Mn3Ga2Cr12Se24 [I-4m2, No. 119]; DFT-r2SCAN; net magnetic moment μ: 1.2 μ_B/atom
Sc2SI2 [R-3m, No. 166]; DFT-HSE06; calculated VBM–CBM gap: 0.0 eV
Li2Mg2(SO4)3 [Pbcn, No. 60]; DFT-r2SCAN; V_zz(Li): 0.107 ×10²¹ V/m²; EFG asymmetry parameter η at the Li site: 0.74; abs(C_Q) for Li: 0.103 MHz; highest nuclear quadrupole resonance frequency of lithium: 0.056 MHz; V_zz(Mg): 0.25 ×10²¹ V/m²; EFG asymmetry parameter η at the Mg site: 0.48
CoAl(110)/Sb2S3(100) contact; r2SCAN+rVV10 with HSE06 band edges (remark: this method failed a lab check: a barrier's change between two metals on one substrate); φ_Bn: 0.76 eV; φ_Bp: 1.03 eV
Y5RhZn4 [P4/mmm, No. 123]; DFT-r2SCAN; modulus of rigidity (G): 35.7 GPa; Young's modulus E: 92.1 GPa; Poisson ratio: 0.29; crystal density: 6.09 g cm⁻³; bulk modulus under hydrostatic loading: 72.5 GPa; elastic anisotropy index Aᵁ: 0.31
KSrCO3F [P-6m2]; DFT-HSE06; calculated direct band gap: 6.062 eV [expt.: optical gap = 6.36 eV (single crystal, UV transmission cut-off wavelength)]
Li7VN4 [P42/nmc], electrons; HSE06 + spin-orbit coupling; max. power factor/τ (T = 300 K): 6.5 ×10¹⁰ W/(m K² s); max. power factor/τ (T = 600 K): 16 ×10¹⁰ W/(m K² s); max. power factor/τ (T = 900 K): 26 ×10¹⁰ W/(m K² s)
RbSrVS4 [P2_1/m, No. 11]; r2SCAN+rVV10; bandgap pressure coefficient α_P: -50.6 meV/GPa; calculated volumetric deformation potential of the energy gap: 0.99 eV; calculated a_V (lowest direct gap): -0.19 eV; bulk modulus under hydrostatic loading: 19.5 GPa
Ag4TeSe5 [I4/m]; DFT-HSE06; volume: 22 A^3/atom
BiOI(001) covered by Y2C(10-14); r2SCAN+rVV10; shortest nearest-neighbour distance across the interface: 3.08 Å; dipole-induced potential shift at the interface: -1.69 eV
VMn2Co3Ge2P [Amm2, No. 38]; DFT-r2SCAN; bulk elastic modulus: 166 GPa
Cu4MgNb2Te8 [C2, No. 5], temperature: 600, bands: hse06, carriers: holes, doping: 19; strained cells' levels (r2SCAN, without spin-orbit coupling); hole deformation potential: 0.6 eV
ordered Sr0.5Ca0.5Se [R-3m, No. 166], absolute temperature 600 K; r2SCAN+rVV10; median heat-carrier MFP: 14 nm; median speed of heat-carrying phonons: 2.2 km s⁻¹; median τ_ph (heat carriers): 6.0 ps
Ag(C3H4N2)2(BF4) [P-1]; the Bethe-Salpeter equation (on r2SCAN's bands); lowest singlet exciton binding energy from the Bethe–Salpeter equation: 1.642 eV; singlet–triplet energy gap ΔE_ST: 921.1 meV; oscillator strength f of the lowest-energy bright exciton, maximized over light polarization: 0.4 per nm³; total oscillator strength of the first bright excitonic transition: 0.15 per nm³; energy of the first non-dark singlet exciton relative to the lowest singlet: 0.000 meV; energy offset ΔE of the lowest optically bright exciton from the lowest singlet state: 0.000 meV
face-centered cubic Al; BLYP; c33: 74.9 GPa; c44: 10.3 GPa; c66: 10.3 GPa [expt.: C44 = 28.5 GPa (fcc)]
YCoF7 [P21/c]; r2SCAN+U; energy above the ground-state hull: 0.0 meV atom⁻¹; crystal density: 4.08 g cm⁻³
La2Ti2O7 [C2/m, No. 12], n-type carriers; r2SCAN + spin-orbit coupling; max. power factor/τ (T = 300 K): 15 ×10¹⁰ W/(m K² s); max. power factor/τ (T = 600 K): 17 ×10¹⁰ W/(m K² s); max. power factor/τ (T = 900 K): 15 ×10¹⁰ W/(m K² s)
double perovskite Ba2MgWO6, at the r2SCAN geometry; G₀W₀@r2SCAN, plus r2SCAN's shift by spin-orbit coupling; calculated VBM–CBM gap: 4.8 eV
Mg30FeCrO32 [Pmmm, No. 47]; r2SCAN+U; N_V (300 K): 5.2e+20 cm⁻³; splitting between the top valence band and the next same-spin band: 1.55 eV; energy separation between the spin-up and spin-down valence-band maxima: 2.81 eV
Lu2O3 [Ia-3, No. 206], point defect Cl_O; DFT-HSE06; E(1+/0) - E_VBM: 4.86 eV; E_CBM - E(1+/0): 0.50 eV; E(0/1-) - E_VBM: 5.28 eV; E_CBM - E(0/1-): 0.07 eV
Fm-3m SrO(100) on R-3m KPrO2(10-14); r2SCAN+rVV10 with HSE06 band edges (remark: 4f levels left out); valence band offset (SrO relative to KPrO2): -0.0118 eV; conduction band offset (SrO relative to KPrO2): -0.261 eV
AlMo3Si2(NH)2(OH)N6 [Cm, No. 8]; r2SCAN+D4; ΔE vs. competing phases: 54 meV atom⁻¹
V13Rh3 [Pm-3m, No. 221]; DFT-r2SCAN; E_f: -0.3 eV/atom
LiCuUS3 [Cmcm, No. 63]; r2SCAN shifted to the HSE06 gap; refractive index n_a at 589 nm: 2.84; refractive index n along [010] at λ = 589 nm: 2.39; refractive index along the c axis at 589 nm: 2.83